Simulation summary

[PBEsol, quasi-harmonic to first order, at constant pressure, with the electrons' part, if any] YTcB2 (space group Pnma, no. 62): isobaric heat capacity Cp at 300 K (PBEsol) = 77.6 J/(mol K)
[PBEsol, quasi-harmonic to first order, at constant pressure] LaAg(CO3)2 (space group R3, no. 146): isobaric heat capacity Cp at 300 K (PBEsol) = 170 J/(mol K)
[PBEsol, quasi-harmonic to first order, at constant pressure] Ti2BC (space group P-3m1, no. 164): isobaric heat capacity Cp at 300 K (PBEsol) = 68.8 J/(mol K)
[PBEsol, quasi-harmonic to first order, at constant pressure] AgAuZn2 (space group Fm-3m, no. 225): isobaric heat capacity Cp at 300 K (PBEsol) = 103.2 J/(mol K)
[PBEsol, quasi-harmonic to first order, at constant pressure, with the electrons' part, if any] LuCu4Ga (space group F-43m, no. 216): isobaric heat capacity Cp at 300 K (PBEsol) = 147.0 J/(mol K)
[PBEsol, quasi-harmonic to first order, at constant pressure, with the electrons' part, if any] rhombohedral cesium lead trifluoride (CsPbF3): isobaric heat capacity Cp at 300 K (PBEsol) = 125.5 J/(mol K)
[PBEsol, quasi-harmonic to first order, at constant pressure] NbV2 (space group Fd-3m, no. 227): isobaric heat capacity Cp at 300 K (PBEsol) = 72.3 J/(mol K)
[PBEsol, quasi-harmonic to first order, at constant pressure, with the electrons' part, if any] PrRuC2 (space group Amm2): isobaric heat capacity Cp at 300 K (PBEsol) = 79.6 J/(mol K)
[PBEsol, quasi-harmonic to first order, at constant pressure] SmTcPO (space group P4/nmm, no. 129): isobaric heat capacity Cp at 300 K (PBEsol) = 88.4 J/(mol K)
[PBEsol, quasi-harmonic to first order, at constant pressure, with the electrons' part, if any] Tb2PbC (space group P6_3/mmc, no. 194): isobaric heat capacity Cp at 300 K (PBEsol) = 94.0 J/(mol K)
[PBEsol, quasi-harmonic to first order, at constant pressure, with the electrons' part, if any] CaHg3 (space group Pm-3m, no. 221): isobaric heat capacity Cp at 300 K (PBEsol) = 107.6 J/(mol K)
[PBEsol, quasi-harmonic to first order, at constant pressure] KBaOs4P4 (space group Cmmm, no. 65): isobaric heat capacity Cp at 300 K (PBEsol) = 229 J/(mol K)
[PBEsol, quasi-harmonic to first order, at constant pressure, with the electrons' part, if any] LiLa3Bi5 (space group P63/mcm): isobaric heat capacity Cp at 300 K (PBEsol) = 232.2 J/(mol K)
[PBEsol, quasi-harmonic to first order, at constant pressure, with the electrons' part, if any] Dy2NiAs2 (space group P6_3/mmc, no. 194): isobaric heat capacity Cp at 300 K (PBEsol) = 121.5 J/(mol K)
[PBEsol, quasi-harmonic to first order, at constant pressure] ScSiB (space group I4_1md, no. 109): isobaric heat capacity Cp at 300 K (PBEsol) = 57.0 J/(mol K)
[PBEsol, quasi-harmonic to first order, at constant pressure, with the electrons' part, if any] ErGa3 (space group Pm-3m, no. 221): isobaric heat capacity Cp at 300 K (PBEsol) = 100.8 J/(mol K)
[PBEsol, quasi-harmonic to first order, at constant pressure, with the electrons' part, if any] CaPr2Cu4P4 (space group P-3m1, no. 164): isobaric heat capacity Cp at 300 K (PBEsol) = 258 J/(mol K)
[PBEsol, quasi-harmonic to first order, at constant pressure] La2Al2I (space group P63/mmc): isobaric heat capacity Cp at 300 K (PBEsol) = 120.5 J/(mol K)
[PBEsol, quasi-harmonic to first order, at constant pressure, with the electrons' part, if any] CuSi2P2 (space group I4_1/amd, no. 141): isobaric heat capacity Cp at 300 K (PBEsol) = 105.5 J/(mol K)
[PBEsol, quasi-harmonic to first order, at constant pressure, with the electrons' part, if any] Li2RhSb (space group F-43m, no. 216): isobaric heat capacity Cp at 300 K (PBEsol) = 91.6 J/(mol K)
[PBEsol, quasi-harmonic to first order, at constant pressure] SrMoO4 (space group P-4): isobaric heat capacity Cp at 300 K (PBEsol) = 117.0 J/(mol K) [observed: SrMoO4 (I41/a): heat capacity 116.7 J/(mol K) (298.15 K, low-temperature calorimetry)]
[PBEsol, quasi-harmonic to first order, at constant pressure, with the electrons' part, if any] DyIrSi2 (space group Cmcm, no. 63): isobaric heat capacity Cp at 300 K (PBEsol) = 92.4 J/(mol K)
[PBEsol, quasi-harmonic to first order, at constant pressure, with the electrons' part, if any] NaBeAs (space group P4/nmm): isobaric heat capacity Cp at 300 K (PBEsol) = 67.8 J/(mol K)
[PBEsol, quasi-harmonic to first order, at constant pressure] RuC (space group F-43m): isobaric heat capacity Cp at 300 K (PBEsol) = 36.4 J/(mol K)